Simulation summary

With r2SCAN+D3(BJ), we obtain for AgAuS$_2$ (C2/m, No. 12) (+2% uniaxial strain along [100], other dimensions held) (remark: without LO-TO splitting) an ω$_{max}$(Γ) of 329 cm⁻¹.
With GGA-PBEsol, we obtain for YAg (P6$_3$/mmc, No. 194) (remark: without LO-TO splitting) an ω$_{max}$(Γ) of 143 cm⁻¹.
Calculations on ordered Ge$_{2.5}$Si$_{1.5}$C (Imm2, No. 44) with PET-OMAD-S (machine-learned potential) (remark: without LO-TO splitting) yield an ω$_{max}$(Γ) of 583 cm⁻¹.
With PET-OMAD-S (machine-learned potential), we obtain for CaAuAs (P4/nmm) (remark: without LO-TO splitting) an ω$_{max}$(Γ) of 195 cm⁻¹.
Calculations on CH$_2$N$_4$ (P1, No. 1) (at 6 GPa) with HSE06+D3(BJ) (remark: without LO-TO splitting) yield an ω$_{max}$(Γ) of 3393 cm⁻¹.
Calculations on ordered Hg$_{0.25}$Zn$_{0.75}$S$_{0.5}$Se$_{0.5}$ (Pm, No. 6) (+3% uniaxial strain along [100], other dimensions held) with Stillinger-Weber (force field) (remark: without LO-TO splitting) yield an ω$_{max}$(Γ) of 424 cm⁻¹.
Calculations on Sc$_2$AsSe (R$\bar{3}$m, No. 166) with MACE-MPA-0 (machine-learned potential) (remark: without LO-TO splitting) yield an ω$_{max}$(Γ) of 211 cm⁻¹.
With GGA-PBEsol, we obtain for MgCd$_2$O$_3$ (P$\bar{3}$m1, No. 164) (+0.75% biaxial strain in the (0001) plane) (remark: without LO-TO splitting) an ω$_{max}$(Γ) of 490 cm⁻¹.
Calculations on L12 HfAl$_3$ with r²SCAN (remark: without LO-TO splitting) yield an ω$_{max}$(Γ) of 327 cm⁻¹.
With GGA-PBEsol, we obtain for Ti$_2$PdAl$_3$ (R$\bar{3}$m, No. 166) (remark: without LO-TO splitting) an ω$_{max}$(Γ) of 526 cm⁻¹.
With PET-OMAD-S (machine-learned potential), we obtain for MgMo2O4 (Fd-3m) (remark: without LO-TO splitting) an ω$_{max}$(Γ) of 738 cm⁻¹.
Calculations on Li$_2$GaRhO$_4$ (P2/m, No. 10) with SevenNet-0 (machine-learned potential) (remark: without LO-TO splitting) yield an ω$_{max}$(Γ) of 511 cm⁻¹.
Calculations on W$_2$IrRu (P4/mmm, No. 123) with HSEsol (remark: without LO-TO splitting) yield an ω$_{max}$(Γ) of 225 cm⁻¹.
Calculations on CO$_2$ (Pbcn, No. 60) (at 8 GPa) with SevenNet-0+D3(BJ) (machine-learned potential) (remark: without LO-TO splitting) yield an ω$_{max}$(Γ) of 2488 cm⁻¹. In experiments on CO2 (alpha-CO2 (cubic), Pa-3), the highest zone-centre phonon is 2344 cm⁻¹ (film, 65 K, infrared transmission spectroscopy).
Calculations on Pb2Hg2ZnS5 (I-4m2) (on the lattice of Cd2Hg2ZnS5) with GGA-PBEsol (remark: without LO-TO splitting) yield an ω$_{max}$(Γ) of 365 cm⁻¹.
Calculations on Sr$_3$Al (P4/mmm, No. 123) with DFT-LDA (remark: without LO-TO splitting) yield an ω$_{max}$(Γ) of 192 cm⁻¹.
Calculations on Co$_2$CuSi$_2$ (R3m, No. 160) with PET-OMat-S (machine-learned potential) (remark: without LO-TO splitting) yield an ω$_{max}$(Γ) of 369 cm⁻¹.
Calculations on BaPb$_2$Te$_3$ (P$\bar{3}$m1, No. 164) with AM05 (remark: without LO-TO splitting) yield an ω$_{max}$(Γ) of 118 cm⁻¹.
With r2SCAN+rVV10, we obtain for AlAsSe$_3$ (C2/m, No. 12) (remark: without LO-TO splitting) an ω$_{max}$(Γ) of 397 cm⁻¹.
Calculations on Na2CuAsS4 (I-42m) with HSE (remark: without LO-TO splitting) yield an ω$_{max}$(Γ) of 404 cm⁻¹.
With r²SCAN, we obtain for ordered NiGe$_{0.5}$Si$_{0.5}$ (P2$_1$/m, No. 11) (remark: without LO-TO splitting) an ω$_{max}$(Γ) of 391 cm⁻¹.
Calculations on RhAgNiAl5 (P3m1) with MACE-MPA-0 (machine-learned potential) (remark: without LO-TO splitting) yield an ω$_{max}$(Γ) of 319 cm⁻¹.
Calculations on triclinic LiAgMgSiSe3Te (P1) with r²SCAN (remark: without LO-TO splitting) yield an ω$_{max}$(Γ) of 416 cm⁻¹.
With r²SCAN, we obtain for trirutile-type MgTa$_2$O$_6$ (remark: without LO-TO splitting) an ω$_{max}$(Γ) of 891 cm⁻¹.